DFT results

Formula, Space group, System, experimental value, Theory, Remark, Result
Pt2GaGeSe8, C2/m, -, -, r2SCAN+D4, -, ΔEf -0.39 eV atom⁻¹
Hf₃K₁₀Mo₁₂O₄₈Pb, "R-3, no. 148", -, -, r2SCAN shifted to the HSE06 gap, -, "absorption threshold for vertical transitions at α = 1 μm⁻¹ 4.14 eV; calculated absorption threshold measured from the band-gap energy 0.08 eV; absorption threshold for vertical transitions at α = 10 μm⁻¹ 4.66 eV; optical absorption coefficient for vertical transitions at a wavelength of 589 nm 0.00 per μm; ideal solar cell efficiency η (thickness L = 0.5 μm, direct absorption) 0.0 %"
ordered W₀.₂₅Mo₀.₇₅Te₂, "Imm2, no. 44", (010)-plane biaxial strain: +3%, -, rVV10, -, frequency of the lowest Γ-point optical mode (negative values denote imaginary frequencies) 21.64 cm-1
ordered HfTa₃Si₀.₅Ge₁.₅, "C2, no. 5", -, -, DFT (PBEsol), -, R at 589 nm 52.25 %; optical constant n at 589 nm 3.789; optical constant n at 193 nm 2.689; k at 193 nm 2.530
Ca₃Ni₃Zn₈, "Immm, no. 71", -, -, r2SCAN meta-GGA, -, L* value 84; a* value 1; b* coordinate in CIELAB colour space 3; CIELAB chroma C* 3
paramelaconite (Cu₄O₃), -, -, "Cu4O3 (I41/amd): optical gap = 1.37 eV (the onset of strong absorption, above a weaker tail, at room temperature, by optical absorption, on a film)", r2SCAN+U, -, calculated band gap Eg 1.23 eV
cesium tetrafluoroantimonate(III), "Pbam, no. 55", "H interstitial, defect formation energy minimized over growth conditions", -, r2SCAN with HSE06 band edges, -, E_form at the VBM (q = +1) -1.45 eV; E_form at the VBM (q = 0) 2.68 eV; E_form at the VBM (q = -1) 5.08 eV
Co₈Ge, "I4/mmm, no. 139", -, -, PET-OMat-S (machine-learned potential), -, C44 114.8 GPa; isotropic Poisson ratio (VRH) 0.283; longitudinal acoustic velocity (polycrystalline average) 5.535 km s⁻¹; aggregate shear-wave velocity VS 3.045 km s⁻¹; Debye temperature ΘD from the average sound velocity 452.9 K
AgLa₂, "P4/mmm, no. 123", -, -, HSE06 hybrid DFT, -, calculated band gap Eg 0.00 eV
Ca₂O₁₆Se₇, "P1, no. 1", -, -, HSE06 hybrid DFT, -, calculated smallest direct gap 4.68 eV; calculated Eg (with SOC) 4.65 eV
Mg2NiAu8, Immm, -, -, r2SCAN meta-GGA, -, principal EFG component Vzz at the Mg site -1.43 ×10²¹ V/m²; EFG asymmetry parameter η at the Mg site 0.31; absolute value of the nuclear quadrupole coupling constant of magnesium 6.88 MHz; highest zero-field quadrupole resonance frequency of the Mg nuclei 2.03 MHz
Sr2CrZrO6, I4/m, -, -, r2SCAN+U, without LO-TO splitting, highest optical phonon frequency at Γ 814 cm-1